Computed values

| Formula | Symmetry | Case | Method | Remark | Result | experiment |
|---|---|---|---|---|---|---|
| BiGa2La5 | #140 | - | r²SCAN | metallic, and in good metals electrons carry most of the heat | bulk over shear modulus 1.88; longitudinal sound speed 3.23 km/s; transverse sound speed 1.80 km/s; mean sound speed 2.01 km/s; Debye temperature 189 K; minimum lattice thermal conductivity 0.38 W/(m K) | - |
| KCdN3O6 | #146 | - | HSE | - | theoretical least direct gap 4.14 eV; theoretical band gap with spin-orbit coupling 4.14 eV | - |
| K3Gd3P4S16 | C2/c | - | r2SCAN+rVV10 | - | volume 25.7 Å³/atom | - |
| MgGeTe2 | #166 | Al_Mg, in the growth limit that most favours this defect | r2SCAN+rVV10 with HSE06 band edges | further charges may be stable | formation energy with Fermi level in mid gap 0.51 eV | - |
| C4H12BKO12Sr | P1 | - | r2SCAN+rVV10 and r2SCAN | - | largest longitudinal e 0.29 C/m²; largest longitudinal d 10.8 pC/N; largest shear d 23.6 pC/N; size of hydrostatic d 2.5 pC/N; largest longitudinal g 195 mV m/N; largest thickness coupling k2 2.9 % | - |
| Zr3Hf2CaN6 | #12 | - | r²SCAN | - | formation energy -1.87 eV/atom | - |
| SnZn2SiP4 | #82 | - | G0W0 with spin-orbit coupling | - | theoretical band gap 2.04 eV | - |
| MgLaCa(100) surface | #129 | MgLaCa termination above MgLaCa | r²SCAN | - | tensile surface stress averaged over directions 0.7 N/m | - |
| Ca2V2O7 (calcium pyrovanadate) | #2 | 300 K | r²SCAN | - | lattice thermal conductivity (a) 2.8 W/(m K); lattice thermal conductivity (b) 2.3 W/(m K); lattice thermal conductivity (c) 2.1 W/(m K) | - |
| Ta2CeK3O9 | #164 | - | r²SCAN | - | magnetisation 0.054 T; spin polarisation at Fermi level -97 % | - |
| TaTi4N4 | #87 | - | r²SCAN | - | formation energy -1.70 eV/atom | - |
| HfSiO4 | I41/amd | temperature: 300 | Boltzmann equation in r2SCAN | - | mean lattice thermal conductivity at 300 K by the Boltzmann equation in r2SCAN 20.29 W/(m K); lattice thermal conductivity in r2SCAN at 300 K in the worst direction 19.3 W/(m K); ratio of the best direction's lattice thermal conductivity to the worst's at 300 K by the Boltzmann equation in r2SCAN 1.15; mean width of the phonons, as a share of their frequency, at 300 K by the Boltzmann equation in r2SCAN 1.00 %; share of the lattice thermal conductivity that is tunnelling between modes at 300 K by the Boltzmann equation in r2SCAN 1.60 % | thermal conductivity 13.3 W/(m K) (polycrystal, 97.6% dense, 303 K, laser flash and hot disk) |
| Ni5InAl4 | P4/mmm | - | r2SCAN with the coupling to phonons | - | Sommerfeld coefficient γ in r2SCAN, with any correction for spin-orbit coupling 13.01 mJ/(mol K²) | - |
| Fe4O3F5 | Imm2 | - | r2SCAN+U | - | mean electron effective mass 23.00 m_e | - |
| PdBaAs2 | #63 | p-type carriers | r2SCAN + SOC | The undoped crystal's own electrons and holes change the coefficient by 10 μV/K or more up to 10²¹ per cm³ at 300 K, up to 10²¹ at 600 K and up to 10²¹ at 900 K, and the second set's often at heavier doping and lower temperature too. Those values, of which some even have their sign reversed, hang on the overlap, and on giving electrons and holes the same relaxation time. r2SCAN can close a real gap | Seebeck coefficient at 300 K (doping 1e+21 per cm³) 2 μV/K | - |
| Cu3PSe4 (copper selenophosphate) | #121 | (101) face, half a plane of Cu termination above Se and Cu, from the bulk band edges | r²SCAN | - | surface ionization energy 4.61 eV | - |
| NiIrZn2 | P4/mmm | - | PBEsol + SOC | - | plasma energy (a) 5.3 eV; plasma energy (c) 4.6 eV | - |
| Ti8CN7 | #225 | dilute Hf_Ti | r²SCAN | with a chemical potential of -2.24 eV for the replaced atom | heat of solution from its element -1.99 eV | - |
| CaPdPt2O6 | Cmmm | - | r²SCAN | - | mean phonon frequency (Ca) 230 cm-1; mean phonon frequency (Pd) 207 cm-1; mean phonon frequency (Pt) 198 cm-1; mean phonon frequency (O) 510 cm-1 | - |
| YLiSiO4 | #14 | p-type carriers | HSE06 + SOC | - | highest power factor over relaxation time (300 K) 5.8 ×10¹⁰ W/(m K² s) | - |
| Nb5Cu | P4/mmm | - | r²SCAN | - | reflectance (450 nm) 57 %; reflectance (550 nm) 59 %; reflectance (633 nm) 64 %; reflectance (650 nm) 65 % | - |
| Bi3Li2KSe6 | #12 | - | r2SCAN+rVV10 | - | mean Bader basin volume (K) 18.9 Å³; mean Bader basin volume (Li) 4.4 Å³; mean Bader basin volume (Bi) 24.0 Å³; mean Bader basin volume (Se) 36.2 Å³ | - |
| Al4PdEuSi2 | #123 | - | r²SCAN | - | states at the Fermi level 0.24 per eV per atom | - |
| Sn3GaSc2 | #141 | - | r²SCAN | - | density 6.46 g/cm³; energy above competing phases 35 meV/atom; cohesive energy 3.90 eV/atom; states at Fermi level 0.44 per eV per atom | - |
| CuPd3Sc4 | #123 | - | r²SCAN | - | plasma frequency 5.26 eV; rms Fermi velocity 5.71 ×10⁵ m/s; resistivity times mean free path 10.6 ×10⁻¹⁶ Ω m²; lowest plasma frequency 3.62 eV; highest plasma frequency 5.92 eV; resistivity times mean free path along best axis 8.50 ×10⁻¹⁶ Ω m² | - |
| Sn2Ca6O | #225 | V_O×, 36-atom cell, μ_i = μ_i(pure element) | r²SCAN | - | formation energy 6.96 eV | - |
| a-In–Ga–Zn–O (14.3 at.% In, 14.3 at.% Ga, 14.3 at.% Zn and 57.1 at.% O) | - | Co_Ga, averaged over sites | HSE | this method missed its lab check; a learned potential made the glass | vertical level above valence band (charge +1 to 0) 1.78 eV; vertical level below conduction band (charge +1 to 0) 0.91 eV; vertical level above valence band (charge 0 to +1) 0.08 eV; vertical level below conduction band (charge 0 to +1) 2.65 eV; vertical level above valence band (charge -1 to 0) 1.12 eV; vertical level below conduction band (charge -1 to 0) 1.57 eV | - |
| GaPtIrMg | #216 | - | r²SCAN | - | interband ε2 (0.5 eV) 49; interband ε2 (0.75 eV) 33; interband ε2 (1 eV) 27; interband ε2 (1.25 eV) 25; interband ε2 (1.5 eV) 21; interband ε2 (2 eV) 16 | - |
| SrTlLiF6 | #149 | - | r²SCAN | - | hole mass (in the ab plane) 7.4 m_e; hole mass (along c) 12 m_e | - |
| Sr2IrAgC | P4/mmm | - | MACE-MPA-0 (machine-learned potential) | - | elastic constant C44 12.40 GPa; Poisson's ratio (Hill average) 0.301; longitudinal speed of sound in a polycrystal 3.759 km/s; transverse speed of sound in a polycrystal 2.006 km/s; elastic Debye temperature 230.6 K | - |
| Ga2Zn2Ca | #139 | - | r²SCAN | - | permittivity at 633 nm (ε1) -13; permittivity at 633 nm (ε2) 17 | - |
| Zr3Gd4O12 | #2 | - | r²SCAN | - | rms displacement at 298 K (O, a) 0.076 Å; rms displacement at 298 K (O, b) 0.080 Å; rms displacement at 298 K (O, c) 0.081 Å | - |